Simulation summary

orthorhombic ordered Ge₀.₅Si₀.₅F₃ in Fmmm / r2SCAN+rVV10 / computed bandgap: 4.80 eV
monolayer MoS2 on Mo(100) / r2SCAN+rVV10 (remark: the sheet didn't stay whole) / rigid work of separation: 2.45 J/m2 / interfacial spacing: 1.96 angstrom / WF of the contact: 3.90 eV / VL shift on addition of the two-dimensional layer: 0.921 eV
orthorhombic Mn₂Pd₃Au₃ in Immm / DFT (r2SCAN) / Mn local moment: 4.14 μ_B
monoclinic Lu₂MoO₆ in C2/c / Boltzmann equation in r2SCAN / fraction of the phonon thermal conductivity carried by interband tunneling at 300 K (r2SCAN BTE): 21.00 % / κph anisotropy ratio (max/min, 300 K, r2SCAN-BTE): 1.44 / κ_lat along the lowest-conductivity axis (T = 300 K, r²SCAN): 2.21 W m⁻¹ K⁻¹ / average phonon broadening relative to mode frequency at 300 K from the BTE with the r2SCAN functional: 2.60 % / average κL at 300 K (BTE, r2SCAN): 2.60 W m⁻¹ K⁻¹
LuTaC2 in R-3m / G0W0 from r2SCAN / excited-electron lifetime at 2 eV from one-shot GW: 14.7 fs / mean free path for inelastic scattering of 2 eV electrons at the G0W0 level: 8.8 nm / mean free path for inelastic scattering of 5 eV electrons at the G0W0 level: 2.3 nm / inelastic lifetime τ of 2 eV holes in the G0W0 approximation: 10.5 fs / G0W0 hole inelastic mean free path at 2 eV: 4.8 nm
m-HfO₂, Hf vacancy (V_{Hf}) / r2SCAN with HSE06 band edges (remark: further charges may be stable) / no. of unpaired e⁻ (charge +1): 1 / no. of unpaired e⁻ (charge 0): 0.00 / no. of unpaired e⁻ (charge -3): 1 / no. of unpaired e⁻ (charge -4): 0.00
orthorhombic Sc₂S₃(001) surface in Fddd, 5.5 Å film / DFT-PBEsol / computed minimum direct band gap: 1.493 eV; vs lab value: Sc2S3 (Fddd): optical gap 2.53 eV (at an unstated temperature, by diffuse reflectance, on a powder)
Pm-3m LaPd3(100) on Fm-3m LiI(100) / r2SCAN+rVV10 with HSE06 band edges (remark: this method failed a lab check: a barrier's change between two metals on one substrate) / electron injection barrier: 2.90 eV / hole injection barrier: 2.06 eV
AgBC4P4 in P-43m / DFT-PBEsol / static dielectric constant ε0: 4.1
orthorhombic SrPtSn₂ in Cmcm / DFT (r2SCAN) / cell volume per atom: 26.3 A^3/atom
rhombohedral LiMgH₃ in R3c / hybrid DFT (HSE06) / computed minimum direct energy gap: 5.45 eV
monoclinic Sr₄BiI₅ in C2/m, Sr vacancy (V_{Sr}), site 4i at 0.17 0 0.11, in the growth that favours it most / r2SCAN+rVV10 with HSE06 band edges (remark: further charges may be stable) / formation energy (EF = Eg/2): 1.44 eV
monoclinic SrO₂ in C2/c / DFT (r2SCAN) / splitting of the top two valence bands: 0.02 eV
Co5In6 in Immm / DFT (r2SCAN) / average Bader charge of Co: -0.30 e / average Bader charge of In: 0.25 e
Au2(Se2O5)(SeO3)2 in C2/c, S on O's site, site 8f at 0.1 0.01 0.5 / hybrid DFT (HSE06) / (+2/0) transition level above the valence band: 1.28 eV / (+2/0) transition level below the conduction band: 1.70 eV
hexagonal CaNbGe₃ in P6₃/mmc / DFT (r2SCAN) / stiffness coefficient c11: 171 GPa / stiffness coefficient c12: 76.6 GPa / stiffness coefficient c13: 51.9 GPa / stiffness coefficient c33: 156 GPa / stiffness coefficient c44: 51.5 GPa
tetragonal TaO(AsO₄) in P4/n / DFT (r2SCAN) / electron Fröhlich coupling constant: 2.17 / e⁻ polaron binding energy: 176 meV / polaron effective mass m*p (electron): 1.2 m_e / hole Fröhlich coupling constant: 5.63 / mean LO phonon frequency ωLO: 79 meV
cubic CeO₂, Al in an interstitial position (Alᵢ) / r2SCAN with HSE06 band edges (remark: further charges may be stable) / zero-phonon energy for hole capture at a centre of charge +2: 2.88 eV / lattice relaxation energy for hole capture by the +2 charge state: 0.61 eV / mean phonon energy of the q → q + 1 hole-capture transition with q = +2: 64 meV / Huang–Rhys factor S (lower bound, hole capture, q = +2): 9.6 / classical NMP hole-capture barrier (initial charge state +2): 2.10 eV / PL peak position for radiative hole capture by the +2 charge state: 2.27 eV
ErHPo in P-6m2, (10-10) surface / DFT (r2SCAN) (remark: may be polar) / specific surface energy: 0.85 J/m2
HfZrO4 in Pc, Al on Zr's site next to F on O's site, an ordered alloy / hybrid DFT (HSE06) / binding energy for EF = Ev + Eg/2 (isolated defects minus complex): 0.56 eV / binding energy for n-type limit, EF = Ec (isolated defects minus complex): 0.25 eV / binding energy for neutral pair from neutral constituents (isolated defects minus complex): 4.80 eV
orthorhombic Ca₂SiS₄ in Pnma, substitutional P impurity at the Si site (P_{Si}) / r2SCAN with HSE06 band edges / zero-phonon energy for hole capture at a centre of charge -1: 2.29 eV / lattice relaxation energy for hole capture by the -1 charge state: 1.38 eV / PL peak position for radiative hole capture by the -1 charge state: 0.91 eV / photoluminescence linewidth at 300 K for recombination of a valence-band hole with the defect in charge state -1: 0.64 eV
1L-InSe/PdBi₂ interface / r2SCAN+rVV10 / rigid work of separation: 0.323 J/m2 / interfacial spacing: 3.33 angstrom / WF of the contact: 3.827 eV / VL shift on addition of the two-dimensional layer: 0.385 eV
monoclinic Na₂Mn(SeO₄)₂·2H₂O in P2₁/c / r2SCAN+U / electron effective mass at 6° from the c axis: 0.51 m_e / electron effective mass along b: 0.57 m_e / electron effective mass at 6° from the normal to the bc plane: 0.58 m_e
monoclinic Sn₂Cd₂STe₂Se in Pm / rVV10 / minimum optical phonon frequency ω_min at the Γ point (imaginary modes negative): 25.76 cm⁻¹